AlTiCN (space group R3m) was studied in DFT (PBEsol) (remark: without LO-TO splitting), where its top optical phonon equals 735 cm-1. Pb5Tl2F12 (space group I4/mmm) was studied in r2SCAN meta-GGA, where its electronic permittivity by r2SCAN equals 3.46. Within DFT (PBEsol), lithium niobite (LiNbO2) (-0.75% (0001) biaxial strain) is found to have a volume of 9.3 Å³/atom. Experimentally, unstrained LiNbO2 (P63/mmc) has a volume of 9.66 Å³/atom (diffraction). Within r2SCAN+rVV10, PdAg2Br4 (space group C2/m) is found to have a density of 5.92 g/cm³, an energy above competing phases of 34 meV/atom and a cohesive energy of 2.77 eV/atom. Pt2NaSe3 (space group P-3m1) was studied in r2SCAN meta-GGA, where its density equals 7.83 g/cm³, its energy above competing phases equals -27 meV/atom and its cohesive energy equals 4.01 eV/atom. CuCsF3 (space group C2/c) was studied in HSE06 hybrid DFT, where its volume equals 19.4 Å³/atom. AgNa2RbO2 (space group Pnnm) was studied in r2SCAN meta-GGA, where its mean lattice thermal conductivity with one isotope of each element at 300 K by the Boltzmann equation in r2SCAN equals 1.98 W/(m K) and its share of the heat-carrying phonons' scattering that is by four-phonon collisions at 300 K by the Boltzmann equation in r2SCAN equals 13 %. TaOCl2 (space group C2/m) was studied in HSE06+D3, where its calculated band gap equals 1.82 eV. The (100) facet of Hf3Ge2 (space group P4/mbm) (7.1 Å thick film) was studied in DFT (PBEsol), where its calculated band gap equals 0.00 eV. When bulk Hf3Ge2 (P4/mbm) is measured, the band gap is 0 eV (metallic, no gap). ReOsIr (space group Pnma) (ion: Cu, by: interstitial) was studied in the learned potential PET-MAD (on structures that it relaxed and DFT didn't), where its migration barrier for interstitial Cu, by a learned potential equals 0.68 eV and its migration barrier for interstitial Cu in all three directions, by a learned potential equals 0.96 eV. BaLiAs (space group P-6m2) (at 1 GPa) was studied in DFT-LDA, where its calculated band gap equals 0.54 eV. Within a calculation of effective masses (r2SCAN on HSE06's structure, without spin-orbit coupling), SrCu2GeSe4 (space group Ama2) is found to have a hole mass in the lightest direction of 0.46 mₑ, a hole mass in the heaviest direction of 3.89 mₑ, a holes' distance to the next band at their edge of 0.41 eV, an electrons' least distance to the next band, among the states near their edge of 0.49 eV, a holes' least distance to the next band, among the states near their edge of 0.24 eV and a distance from the electrons' edge to the other spin's of 0.00 eV. Within DFT (PBEsol), AlBaGeH (space group P3m1) (at 4 GPa) (remark: without LO-TO splitting) is found to have a top optical phonon of 1255 cm-1. Measurements on AlBaGeH (P3m1) at ambient pressure find a highest zone-centre phonon of 1250 cm⁻¹ (powder, infrared and inelastic neutron scattering). Within optB88-vdW, ScInN2 (space group P-4m2) (-0.5% biaxial strain in the (001) plane) is found to have a hole mass (harmonic mean over directions) of 1.074 m_e. CdBeSSe (space group P3m1) was studied in DFT (PBEsol), where its static permittivity equals 9.0. Within DFT (PBE), K2FeF6 (space group I4/mmm) is found to have an energy of formation of -2.44 eV/atom. Within HSE06 hybrid DFT, PdMgCl5 (space group P-1) is found to have a calculated band gap of 0.67 eV. Within PBE+D3(BJ), an ultrathin sheet of HgPbTe2 (space group R3m) (1 ML) is found to have a cleavage energy of 0.36 J/m2. SnGe2SiO8 (space group Pmmm) was studied in SevenNet-l3i5 (machine-learned potential), where its lowest optical phonon at the zone centre (negative if imaginary) equals 102.1 cm⁻¹. Within r2SCAN+rVV10, Ga12Rb2Se13 (space group Amm2) is found to have an energy of formation of -0.70 eV/atom. Within DFT (PBE), TiHfC (space group R3m) is found to have an energy of formation of -0.69 eV/atom. Within r2SCAN meta-GGA, GdNaCs2P2 (space group Ibam) is found to have a density of 4.10 g/cm³, an energy above competing phases of -27 meV/atom and a cohesive energy of 3.07 eV/atom. Within r2SCAN+rVV10, CuLi3S2 (space group Ibam) is found to have a density-of-states mass of the electrons of 0.50 mₑ, an electron mass in the lightest direction of 0.36 mₑ, an electron mass in the heaviest direction of 0.40 mₑ, an electrons' distance to the next band at their edge of 1.06 eV, a density-of-states mass of the holes of 1.08 mₑ and a hole mass in the lightest direction of 0.53 mₑ. Within HSE06 hybrid DFT, HfGeSi2O8 (space group P3m1) is found to have a calculated band gap of 5.85 eV. A sheet of InS (two layers, turned 180°, S over In) was studied in MACE-MPA-0+D3(BJ) (machine-learned potential), where its binding energy of the two layers equals 0.333 J/m². Within DFT (PBEsol), α-ThSi2-type LaSi2 (space group I41/amd) (on the lattice of SrSi2) is found to have a density of states within about 0.2 eV of the Fermi level of 0.478 states/eV per atom, a Drude plasma energy (mean over directions) of 4.839 eV, a Drude plasma energy (in the basal plane) of 4.915 eV, a Drude plasma energy (along c) of 4.684 eV, a resistivity times mean free path, ρλ (mean over directions) of 14.05 10⁻¹⁶ Ω m² and a resistivity times mean free path, ρλ (in the basal plane) of 13.74 10⁻¹⁶ Ω m². Within r2SCAN meta-GGA, Li3NaCl4 (space group Pm-3m) is found to have an energy of mixing from NaCl and LiCl in the Fm-3m structure of 30.42 meV/atom. PbI2 (lead diiodide) (space group Pnma) was studied in r2SCAN+rVV10, where its lowest optical vibration equals 12 cm⁻¹ and its top vibration frequency equals 120 cm⁻¹. Within r2SCAN meta-GGA, Mg3Tb (space group Fm-3m) is found to have a volume of 24.3 Å³/atom. Measurements on it find a volume of 24.27 Å³/atom (diffraction). Pd2BaGe2 (space group I4/mmm) (wavelength: 633, thickness: 10) was studied in DFT (PBEsol), where its least plasma energy over polarisations equals 4.53 eV, its ratio of the second-greatest to the greatest of the three principal plasma energies equals 1, its reflectance at 633 nm equals 57 %, its plasmonic quality −ε1/ε2 at 633 nm equals 0.36, its lightness L* equals 78 and its redness a* equals -1. Within VASP (PBEsol with hybrid band edges), a crystal of GaAs with zinc doping of 10^18.8 per cm³, thermally annealed at 475 °C following 475 °C growth at anion share 0.7 under hydrogen at 10^−1 bar is found to have a log10 of the holes per cm³ of 18.80, an acceptor level of 0.0223 eV and a supersaturation of -0.180 eV. Within r2SCAN meta-GGA, Rb2TiO3 (rubidium metatitanate) (space group I4mm) is found to have a volume of 18.0 Å³/atom.